Computed values

With r2SCAN, we obtain for CaIn2SnO6 in R3 a band-gap shift per unit pressure of 40.0 meV/GPa, a theoretical band gap volume deformation potential of -6.23 eV, a theoretical dE_g^dir/d ln V of -6.16 eV and a bulk modulus (K) of 156 GPa. Calculations on Ba2LaInTe5 in Cmc21 with r²SCAN+rVV10 yield a band-gap shift per unit pressure of -23.4 meV/GPa, a theoretical band gap volume deformation potential of 0.72 eV, a theoretical dE_g^dir/d ln V of 0.72 eV and a bulk modulus (K) of 30.9 GPa. With r²SCAN+rVV10, we obtain for LuOBr in P4/nmm a band-gap shift per unit pressure of -90.5 meV/GPa, a theoretical band gap volume deformation potential of 2.69 eV, a theoretical dE_g^dir/d ln V of 2.69 eV and a bulk modulus (K) of 29.7 GPa. Calculations on Fe2TiO4 in C2/c with r²SCAN+U yield a band-gap shift per unit pressure of -13.4 meV/GPa, a theoretical band gap volume deformation potential of 2.18 eV, a theoretical dE_g^dir/d ln V of 2.53 eV, a slope of ln(magnetic moment) vs. ln(volume) of 0.10 and a bulk modulus (K) of 162 GPa. As measured, Fe2TiO4 (spinel (low-pressure phase), Fd-3m) has a bulk modulus of 144 GPa (powder, 300 K, equation-of-state fit to XRD volumes). With r²SCAN+rVV10, we obtain for BiTeSe in C2/m a band-gap shift per unit pressure of -74.6 meV/GPa, a theoretical band gap volume deformation potential of 2.24 eV, a theoretical dE_g^dir/d ln V of 2.71 eV and a bulk modulus (K) of 30.0 GPa. Calculations on Sr3CuTa2O9 in C2/m with r2SCAN yield a band-gap shift per unit pressure of -6.0 meV/GPa, a theoretical band gap volume deformation potential of 0.93 eV, a theoretical dE_g^dir/d ln V of 0.89 eV, a slope of ln(magnetic moment) vs. ln(volume) of -0.04 and a bulk modulus (K) of 155 GPa. With r²SCAN+rVV10, we obtain for Sc2Te3 in P-31c a band-gap shift per unit pressure of -77.4 meV/GPa, a theoretical band gap volume deformation potential of 3.25 eV, a theoretical dE_g^dir/d ln V of 3.31 eV and a bulk modulus (K) of 42.0 GPa. Calculations on Ga2VMoO6 in C2/c with r²SCAN+U yield a band-gap shift per unit pressure of -9.4 meV/GPa, a theoretical band gap volume deformation potential of 1.35 eV, a theoretical dE_g^dir/d ln V of 1.09 eV, a slope of ln(magnetic moment) vs. ln(volume) of 0.20 and a bulk modulus (K) of 143 GPa. Calculations on Cd3PCl3 in P-3m1 with r²SCAN+rVV10 yield a band-gap shift per unit pressure of 29.8 meV/GPa, a theoretical band gap volume deformation potential of -1.24 eV, a theoretical dE_g^dir/d ln V of 0.46 eV and a bulk modulus (K) of 41.8 GPa. With r²SCAN+rVV10, we obtain for NiPS4 in P-1 a band-gap shift per unit pressure of -107 meV/GPa, a theoretical band gap volume deformation potential of 1.08 eV, a theoretical dE_g^dir/d ln V of 0.78 eV, a slope of ln(magnetic moment) vs. ln(volume) of 0.37 and a bulk modulus (K) of 10.1 GPa. Calculations on Mn2AsPO7 in Cm with r²SCAN+U yield a band-gap shift per unit pressure of -3.5 meV/GPa, a theoretical band gap volume deformation potential of 0.37 eV, a theoretical dE_g^dir/d ln V of -0.64 eV, a slope of ln(magnetic moment) vs. ln(volume) of 0.03 and a bulk modulus (K) of 106 GPa. Calculations on Y4Mo4O11 in Pbam with r²SCAN+U yield a band-gap shift per unit pressure of -6.2 meV/GPa, a theoretical band gap volume deformation potential of 0.85 eV, a theoretical dE_g^dir/d ln V of 1.09 eV, a slope of ln(magnetic moment) vs. ln(volume) of 1.50 and a bulk modulus (K) of 136 GPa. Calculations on Rb3Ti2Cl9 in Cmc21 with r²SCAN+U+rVV10 yield a band-gap shift per unit pressure of -62.1 meV/GPa, a theoretical band gap volume deformation potential of 1.12 eV, a theoretical dE_g^dir/d ln V of 1.12 eV, a slope of ln(magnetic moment) vs. ln(volume) of 0.05 and a bulk modulus (K) of 18.0 GPa. With r²SCAN+U, we obtain for SrFeRuO6 in P312 a band-gap shift per unit pressure of 10.8 meV/GPa, a theoretical band gap volume deformation potential of -1.06 eV, a theoretical dE_g^dir/d ln V of -1.05 eV, a slope of ln(magnetic moment) vs. ln(volume) of 0.60 and a bulk modulus (K) of 97.9 GPa. Calculations on RbBiS2 in R-3m with r²SCAN+rVV10 yield a band-gap shift per unit pressure of 42.4 meV/GPa, a theoretical band gap volume deformation potential of -1.88 eV, a theoretical dE_g^dir/d ln V of -0.43 eV and a bulk modulus (K) of 44.3 GPa. With r²SCAN+U, we obtain for YMnGeO5 in P-1 a band-gap shift per unit pressure of -0.9 meV/GPa, a theoretical band gap volume deformation potential of 0.12 eV, a theoretical dE_g^dir/d ln V of -0.21 eV, a slope of ln(magnetic moment) vs. ln(volume) of 0.25 and a bulk modulus (K) of 141 GPa.